| crystal | symmetry | case | observed | theory | remark | result |
|---|---|---|---|---|---|---|
| MgZrIn2 | Cmmm | - | - | r2SCAN | - | avg. Bader charge (Mg) 1.44 e; avg. Bader charge (Zr) 0.80 e; avg. Bader charge (In) -1.12 e |
| HgZn2SSe2 | P3m1 | neutral sulfur on the selenium site (S_Se) (next to 3 Hg and 1 Zn), 24 atoms/cell | - | r2SCAN | - | calculated widest DOS gap near the Fermi level E_F 0.585 eV; calculated electronic gap between occupied and empty levels 0.585 eV |
| ScAlGe2 | I4/mmm | - | - | r2SCAN | - | average Bader volume of Sc 11.3 Å^3; average Bader volume of Al 11.7 Å^3; average Bader volume of Ge 23.9 Å^3 |
| Rb2MgNp2Se6 | C2/m | - | - | r2SCAN+rVV10 | - | conduction-band effective mass 25.00 m_e |
| Fe4Au | I4/m | - | - | r2SCAN | - | volume-normalised absorption cross-section of a small spherical particle in water over 400–700 nm 18 μm²/μm³; volume-normalised absorption cross-section of a small spherical particle in water over 700–1350 nm 5.0 μm²/μm³ |
| WCu3Al4 | Cmmm | - | - | MACE-MPA-0 (machine-learned potential) | without LO-TO splitting | highest Γ-point phonon frequency 280 cm⁻¹ |
| CdLaAuGa | F-43m | - | - | PBEsol | - | lowest Γ-point phonon frequency excluding acoustic modes (imaginary reported as negative) 80.67 cm⁻¹ |
| sodalite-type Ca4Al6WO16 | I-43m | - | a = 9.29 Å (diffraction) | r2SCAN | - | a-axis lattice constant 9.358 angstrom |
| TiAl7 | Fm-3m | - | - | PBEsol | - | ρ(300 K) 20.2 μΩ-cm |
| Ti6Al7 | R-3m | - | - | r2SCAN | - | C11 258 GPa; C12 40.0 GPa; C13 56.3 GPa; C33 217 GPa; C44 92.8 GPa; C14 -5.0 GPa |
| theta-copper dialuminide | - | - | bulk modulus = 113.4 GPa (4.2 K, ultrasonic pulse-echo) | vdW-DF3-opt2 | - | bulk modulus K 100 GPa |
| TaSn2 | Fddd | - | - | r2SCAN | - | C44 34.8 GPa; C55 59.2 GPa; C66 62.8 GPa |
| Ti3SiN | Cmcm | (011) surface | - | r2SCAN | - | workfunction 3.73 eV |
| Ba2CrSnO6 | I4/mmm | - | - | r2SCAN+U and PBEsol+U | - | highest polar LO phonon frequency 657 cm⁻¹ |
| CaNiO3 | P6_3mc | - | - | r2SCAN+U | - | n(Ni 3d) per atom summed over filled states 8.0; barycentre of the filled part of the Ni 3d band referenced to the valence band edge E_v -3.95 eV; n(O 2p) per atom summed over filled states 5.0; barycentre of the filled part of the O 2p band referenced to the valence band edge E_v -2.69 eV |
| PH2F3 | Cmc21 | - | - | r2SCAN + SOC | - | hole-band spin splitting 0.00 meV; conduction band spin-splitting energy 0.00 meV |